Formula & Space group & System & experiment & Method & Remark & Result \\
\hline
LiPt2Ga & Fm-3m & - & - & r2SCAN meta-GGA & - & density 14.35 g/cm³; energy above competing phases 33 meV/atom; cohesive energy 4.70 eV/atom; states at Fermi level 0.51 per eV per atom \\
NaMnP2O7 & C2 & - & - & r2SCAN+U & - & density 3.41 g/cm³; energy above competing phases 35 meV/atom \\
hexagonal La2O2S & P-3m1 & - & formation enthalpy = -1724 kJ/mol (powder, average of compiled experimental values) & HSE06 hybrid DFT & - & formation energy -3.33 eV/atom \\
Pt$_2$SSe$_3$ & Pm & - & - & optB88-vdW & doubtful: it relaxed to a cell whose proportions differ from the given one's by over 8% & computed band gap 0.00 eV \\
KTeOF$_3$ & P4$_2$/n & - & volume = 16.71 Å³/atom (diffraction) & r2SCAN, at 300 K with vibrations & - & volume at 300 K with vibrations by r2SCAN 17.24 Å³ per atom \\
Lu2Mn2Si2C & C2/m & - & - & r2SCAN meta-GGA & - & volume 15.5 Å³/atom \\
VMnMgTe3 & P-6m2, No. 187 & - & - & r2SCAN+rVV10 & - & largest atomic moment 4.44 μB \\
CdMnO$_2$ & P4/mmm & start: r²SCAN & - & spin-polarised G0W0 from r2SCAN & - & margin from the conduction edge up to the lowest empty d level by G0W0 from r2SCAN 3.37 eV \\